DFT results

WMoSe4 in Pmmn, -1.5% uniaxial strain along [001] by GFN1-xTB (tight binding) -> softest optical mode frequency at q = 0 (negative if unstable) 21.02 cm-1
K1 N2 Nb1 in Pna2_1 by strained cells' levels (r²SCAN, without spin-orbit coupling) -> deformation potential E_def of the valence band 3.0 eV
K2 O3 Pb2 in I2_13 by r²SCAN, averaged at 300 K -> mean hole effective mass m_h* 0.34 m0
WMn2FeCo4 in P4/mmm by r²SCAN -> volume per atom 12.2 A^3/atom
As6 Ba3 Mn9 Sb2 in I-4m2 by r²SCAN+rVV10 -> mass density 5.67 g/cm^3, decomposition energy (negative if stable) 37 meV atom⁻¹, cohesive energy E_c 3.85 eV atom⁻¹
Cu2 Ni1 Pt1 in I4/mmm by PBE -> volume per atom 12.7 A^3/atom
hcp Y by AM05 -> softest optical mode frequency at q = 0 (negative if unstable) 90.34 cm-1
F6 Li1 Mn2 in Pc by PBE+U -> calculated smallest valence-to-conduction band separation at the same k-point 1.01 eV
hexagonal Li3P by PBE0 -> calculated energy band gap 1.94 eV
Rb2AuI in Fm-3m by HSE06 -> calculated energy band gap 3.36 eV
Au1 Ga1 Li2 in F-43m by LAK -> volume per atom 15.3 A^3/atom; vs lab value: volume 14.81 Å³/atom (diffraction)
Hf1 S2 Se2 Sn1 in Pm, 2D form, 2-layer by PBE+D3(BJ) -> cleavage energy 0.37 J/m²
Ga2 Ge1 Te1 in P-4m2 by r²SCAN -> volume per atom 26.5 A^3/atom
Al1 Mg2 Sc1 Se5 in P-3m1 by HSE06 -> calculated smallest valence-to-conduction band separation at the same k-point 1.30 eV
Cl2 F5 Fe2 Rb1 in I4/mmm by r²SCAN -> magnetic moment 0.00 μB per atom
Al2 B4 Mo1 Tc3 in Amm2 by LDA -> 1/α at 30.4 nm (TDDFT) 15.9 nm, 1/α at 58.4 nm (TDDFT) 6.8 nm, reflectivity at 30.4 nm (TDDFT) 0.66 %, reflectivity at 58.4 nm (TDDFT) 36.1 %
IrSbAs in P21/c by HSE06 -> calculated smallest valence-to-conduction band separation at the same k-point 1.35 eV
Al2 In1 N3 in I-4m2 by r²SCAN -> calculated energy band gap 2.22 eV
O5 Ta2 in Pmmn by LDA -> ΔH_f -3.23 eV atom⁻¹; vs lab value: O5 Ta2 (phase not stated): formation enthalpy -2048 kJ/mol, or -3.032 eV/atom (298 K)
NaLa(O2)2 in I-42d by r²SCAN -> magnetic moment 0.00 μB per atom
C1 F1 O3 Pb1 Rb1 in P-6m2, wavelength: 1064 by at 1064 nm, r²SCAN carried to HSE06's gap by Miller's rule -> effective nonlinear coefficient d_eff at 1064 nm in the optimum phase-matching direction 5.42 pm/V, nonlinear optical figure of merit d²/n³ for phase matching at 1064 nm 5.513 pm²/V², powder d_eff (λ = 1064 nm) 4.52 pm/V, largest nonlinear optical coefficient d at 1064 nm with all waves polarised in the same direction 6.55 pm/V
Ni in Fm-3m, -1.5% biaxial strain in the (111) plane, other dimensions held by PBEsol -> near-Fermi-level density of states (DOS, window half-width ≈ 0.2 eV) 1.590 states/eV per atom, mean Fermi speed 2.913 10⁵ m/s, spin polarization around the Fermi energy -79.12 %, largest atomic spin magnetic moment 0.610 μB, strain energy per atom 8.795 meV atom⁻¹, mean biaxial stress (tension positive) -9.217 GPa; vs lab value: unstrained Ni (Fm-3m): ordered moment 0.6 μB (for Ni, reduced to saturation at 0 K)
Yb2O3 in Pmma by r²SCAN+rVV10 -> magnetic moment 0.00 μB per atom
Ba1 Sb1 in P4_12_12 by PBE -> volume per atom 45.7 A^3/atom
Cs1 Fe1 Mg1 Te3 in Cmcm by r²SCAN linear response -> spin-wave velocity (linear response) 47.8 km s⁻¹
Cs1 Rb1 Te1 in Pnma by HSE06 -> calculated energy band gap 2.66 eV
PbSeO3 in Cc by PBE -> mass density 6.12 g/cm^3, cohesive energy E_c 4.01 eV atom⁻¹; vs lab value: PbSeO3 (monoclinic, P21/m): density 7 g/cm³ (298 K)
As1 Ce1 N1 Ni1 in P4/nmm by phonons alone in r²SCAN, at 300 K -> electron λ_mfp (300 K, r2SCAN) 2.7 nm
As4 Ca1 Na2 Zn3 in Cm by r²SCAN+rVV10 -> volume per atom 20.1 A^3/atom
Mo1 N2 Ti1 in P-6m2, using the HfMoN2 cell parameters by r²SCAN (remark: doubtful) -> phonon-limited in-plane resistivity ρ_ab at room temperature 194.5 micro-ohm cm, phonon-limited electrical resistivity ρ_c at room temperature 266.7 micro-ohm cm, electron-phonon interaction constant lambda 2.076, mean free path l_e of conduction electrons at room temperature 0.780 nm
N2 Sc1 Y1 in C2/m, (010) slab, film 5.0 angstroms in thickness by PBEsol -> surface electron affinity 2.91 eV
O1 Zn1 in F-43m by revTPSS -> volume per atom 11.9 A^3/atom; vs lab value: O1 Zn1 (P63mc): volume 11.80 Å³/atom (diffraction)